Simulation summary

CdZn3Se4 (space group P-4m2), -0.75% biaxial strain in the (110) plane | PBEsol+U | average volume per atom 23.3 A^3/atom
monoclinic lead silicide (PbSi2) (space group P2/m, monoclinic) | HSE06 | average volume per atom 25.9 A^3/atom
Li3Ag4Fe2Cr3O16 (space group Cm) | r2SCAN+U | average volume per atom 11.7 A^3/atom
Fe7Pb7F34 (space group C2/m) | PBEsol0 (remark: not the ground state) | average volume per atom 14.0 A^3/atom; vs expt.: volume = 14.24 Å³/atom (diffraction)
scheelite-type KIO4 | r²SCAN | average volume per atom 17.2 A^3/atom; vs expt.: volume = 17.49 Å³/atom (diffraction)
tetragonal aluminum niobium carbide (AlNbC2) (space group P4/mmm, tetragonal) | MACE-MPA-0 (machine-learned potential) | average volume per atom 11.0 A^3/atom
orthorhombic La-Pd-Zn compound LaPd4Zn (space group Cmmm, orthorhombic), (100) in-plane biaxial strain of -1.5% | HISS | average volume per atom 18.0 A^3/atom
orthorhombic Sc-Ni-Ga compound Sc2Ni3Ga5 (space group Cmc2_1, orthorhombic) | r²SCAN | average volume per atom 14.9 A^3/atom
monoclinic Mg3Sc2SiO8 (space group Cm, monoclinic) | PBEsol | average volume per atom 10.9 A^3/atom
Mn5Ti3O16 (space group Cm) | r2SCAN+U | average volume per atom 10.6 A^3/atom
rhombohedral indium tungsten oxide (In6WO12) (space group R-3, rhombohedral), uniaxially strained by +3.6% along [0001] | PET-OMAD-S (machine-learned potential) | average volume per atom 12.5 A^3/atom; vs expt.: unstrained In6WO12 (R-3): volume = 12.19 Å³/atom (diffraction)
tetragonal zirconium nickel silicide (ZrNi2Si2) (space group I4/mmm, tetragonal) | r2SCAN+rVV10 | average volume per atom 13.5 A^3/atom; vs expt.: volume = 13.61 Å³/atom (diffraction)
monoclinic gadolinium titanium oxide (Gd2Ti2O7) (space group C2/m, monoclinic) | r²SCAN | average volume per atom 15.2 A^3/atom
orthorhombic MgGa2SiN4 (space group Pmm2, orthorhombic) | HISS | average volume per atom 10.8 A^3/atom
orthorhombic GaAlB2P4 (space group Amm2, orthorhombic), (001) in-plane biaxial strain of -1% | revM06 | average volume per atom 15.4 A^3/atom
monoclinic LuBrI2 (space group P2_1/m, monoclinic) | r2SCAN+D3(BJ) | average volume per atom 36.8 A^3/atom
tetragonal Pd6SbTe2 (space group I4mm, tetragonal), (001) in-plane biaxial strain of +0.5% | r2SCAN+rVV10 | average volume per atom 18.9 A^3/atom
hexagonal Ca3C24F2 (space group P6/mmm, hexagonal) | r2SCAN+rVV10 | average volume per atom 10.6 A^3/atom
orthorhombic Ti-W-Ru compound Ti6W5Ru (space group Immm, orthorhombic) | r²SCAN | average volume per atom 15.7 A^3/atom
monoclinic thallium silver osmium chloride (TlAgOsCl6) (space group C2, monoclinic) | r2SCAN+rVV10 | average volume per atom 26.9 A^3/atom
VPdSi2 (space group P4/mmm) | SG4 | average volume per atom 13.1 A^3/atom
cubic NaRa2O6Br (space group Fm-3m, cubic) | HSE06 | average volume per atom 14.5 A^3/atom
rhombohedral indium gallium nitride (InGaN2) (space group R-3m, rhombohedral), (10-10) in-plane biaxial strain of +0.8% | N12 | average volume per atom 10.9 A^3/atom
MgIn2F8 (space group C2/m) | r²SCAN | average volume per atom 12.3 A^3/atom
orthorhombic AlSi3N5 (space group Pna2_1, orthorhombic) | r²SCAN | average volume per atom 10.7 A^3/atom
In2HfN2 (space group R-3m) | r2SCAN+rVV10+SOC | average volume per atom 17.4 A^3/atom
orthorhombic La-Sc-Sn compound La2ScSn2 (space group Immm, orthorhombic) | r²SCAN | average volume per atom 30.8 A^3/atom
TaGeSe2 (space group P63/mmc) | BEEF-vdW | average volume per atom 22.8 A^3/atom
La2Ir3PtSi4 (space group P-4m2) | r²SCAN | average volume per atom 17.8 A^3/atom
YCoC2 (space group Amm2) | r²SCAN | average volume per atom 11.9 A^3/atom
tetragonal indium aluminum antimonide (In2Al3Sb5) (space group I-4m2, tetragonal), at p = 1 GPa | PBEsol | average volume per atom 30.6 A^3/atom
cubic V12Mo2SiGe (space group Fm-3, cubic) | PET-OMat-S (machine-learned potential) | average volume per atom 13.7 A^3/atom